crystal; symmetry; case; method; volume [Å³ per atom]; experiment
ZnCoGe2O6; P-1, #2; -; r2SCAN+U; 11; -
NiCrF6; R-3, #148; -; r2SCAN+U; 12; -
ordered KZnSb0.5As0.5; P-6m2, #187; -; r2SCAN+rVV10; 28; -
Ru2AlP; P4/mmm, #123; -; PET-MAD-S 1.6 (machine-learned potential); 13; -
Ti2Bi; I4/mmm, #139; pressurized to 4 GPa; PET-OMat-S (machine-learned potential); 20; -
BaNbP2O8; C2/m, #12; under uniaxial strain of +1.5% in the [100] direction; r2SCAN; 15; -
Sc0.5Ca0.5S; Fm-3m; random alloy; r2SCAN; 20; -
Tl3ZnMn2F9; P-3m1, #164; -; r2SCAN+U; 15; -
Cs3AsTe4; Pnma, #62; -; r2SCAN+rVV10; 45; -
Ga5C3N; P63mc, #186; -; PET-MAD-S 1.6 (machine-learned potential); 12; -
pyrite FeS2; Pa-3; -; BLYP; 14; volume = 13.25 Å³/atom (295 K, diffraction)
Ti2ReGa2; P4/mbm, #127; -; PET-OMat-S (machine-learned potential); 15; -
Zn3CoN; P4/mmm; -1% uniaxial strain along [001]; r2SCAN; 12; -
Ag3AlS4; Amm2, #38; -; r2SCAN; 22; -
Zr6MoRh5; Cmmm, #65; -; r2SCAN; 18; -
Al2CO; R-3m, #166; -; r2SCAN; 10; -
La4RhGe3; Pmm2; -; r2SCAN; 26; -
La6O8(O2); C2/m, #12; -; r2SCAN; 17; -
LaZn2GaAl; Imm2, #44; -; MACE-MPA-0 (machine-learned potential); 20; -
KAsSeO6; P312, #149; -; r2SCAN; 14; -
Na2MgSiTe4; I-42m; -; r2SCAN; 30; -
Sr5Ni2; C2/c, #15; -; r2SCAN; 36; -
Ta2FeRu5B2; P4/mbm, #127; -; r2SCAN; 13; -
ZnAl4; I4/m, #87; -; revTPSS; 16; -
V3Nb5; P4/mmm, #123; -; HSE06; 16; -
SrBa4O5; C2/m; -; PBEsol; 20; -
LiCaAlH6; P-31c, #163; -; r2SCAN; 10; -
C4H6S2; P21/c; -; HSE06+D3; 12; -
Mg5BeSSe5; R3, #146; -; PBEsol; 24; -
BaMoAsO6; P312, #149; -; rMS-RPBEl; 15; -
ordered HgS0.75Te0.25; Amm2, #38; -; SevenNet-l3i5+D3(BJ) (machine-learned potential); 28; -
MoV4; I4/m, #87; -; PBEsol; 13; -